First-principles data

r2SCAN+rVV10 gives rock-salt LaP an isochoric molar heat capacity at 50 K of 14.2 J/(mol K), an isochoric molar heat capacity at 100 K of 32.0 J/(mol K), an isochoric molar heat capacity at 200 K of 44.0 J/(mol K), an isochoric molar heat capacity at 298 K of 47.0 J/(mol K), an isochoric molar heat capacity at 600 K of 49.2 J/(mol K) and an isochoric molar heat capacity at 1000 K of 49.6 J/(mol K). When it is measured, the heat capacity is 44.36 J/(mol K) (single crystal, 300 K, relaxation calorimetry). r2SCAN gives tetragonal Be2TeSe (I-42d) an isochoric molar heat capacity at 50 K of 19.2 J/(mol K), an isochoric molar heat capacity at 100 K of 40.4 J/(mol K), an isochoric molar heat capacity at 200 K of 67.2 J/(mol K), an isochoric molar heat capacity at 298 K of 81.2 J/(mol K), an isochoric molar heat capacity at 600 K of 94.4 J/(mol K) and an isochoric molar heat capacity at 1000 K of 97.6 J/(mol K). r2SCAN+U gives CrNb3(PO4)6 (R3) an isochoric molar heat capacity at 50 K of 78 J/(mol K), an isochoric molar heat capacity at 100 K of 207 J/(mol K), an isochoric molar heat capacity at 200 K of 415 J/(mol K), an isochoric molar heat capacity at 298 K of 541 J/(mol K), an isochoric molar heat capacity at 600 K of 724 J/(mol K) and an isochoric molar heat capacity at 1000 K of 796 J/(mol K). r2SCAN predicts that monoclinic IrSe2F (C2/m) has an isochoric molar heat capacity at 50 K of 22.0 J/(mol K), an isochoric molar heat capacity at 100 K of 53.6 J/(mol K), an isochoric molar heat capacity at 200 K of 82.0 J/(mol K), an isochoric molar heat capacity at 298 K of 90.8 J/(mol K), an isochoric molar heat capacity at 600 K of 97.6 J/(mol K) and an isochoric molar heat capacity at 1000 K of 98.8 J/(mol K). r2SCAN+U predicts that CoTeO3 (Pnma) has an isochoric molar heat capacity at 50 K of 17.0 J/(mol K), an isochoric molar heat capacity at 100 K of 46.0 J/(mol K), an isochoric molar heat capacity at 200 K of 82.5 J/(mol K), an isochoric molar heat capacity at 298 K of 100.0 J/(mol K), an isochoric molar heat capacity at 600 K of 117.0 J/(mol K) and an isochoric molar heat capacity at 1000 K of 122.0 J/(mol K). r2SCAN+rVV10 gives cubic Sr3SnN (Pm-3m) an isochoric molar heat capacity at 50 K of 55.5 J/(mol K), an isochoric molar heat capacity at 100 K of 90.5 J/(mol K), an isochoric molar heat capacity at 200 K of 112.5 J/(mol K), an isochoric molar heat capacity at 298 K of 118.5 J/(mol K), an isochoric molar heat capacity at 600 K of 123.0 J/(mol K) and an isochoric molar heat capacity at 1000 K of 124.0 J/(mol K). r2SCAN predicts that Mn (P4132) has an isochoric molar heat capacity at 50 K of 4.9 J/(mol K), an isochoric molar heat capacity at 100 K of 14.4 J/(mol K), an isochoric molar heat capacity at 200 K of 21.4 J/(mol K), an isochoric molar heat capacity at 298 K of 23.2 J/(mol K), an isochoric molar heat capacity at 600 K of 24.5 J/(mol K) and an isochoric molar heat capacity at 1000 K of 24.8 J/(mol K). Measurements on Mn (P4132) find a heat capacity of 25.74 J/(mol K) (β, 298 K). r2SCAN+U gives orthorhombic Ba4Mn3O10 (Cmce) an isochoric molar heat capacity at 50 K of 68 J/(mol K), an isochoric molar heat capacity at 100 K of 155 J/(mol K), an isochoric molar heat capacity at 200 K of 275 J/(mol K), an isochoric molar heat capacity at 298 K of 338 J/(mol K), an isochoric molar heat capacity at 600 K of 398 J/(mol K) and an isochoric molar heat capacity at 1000 K of 415 J/(mol K).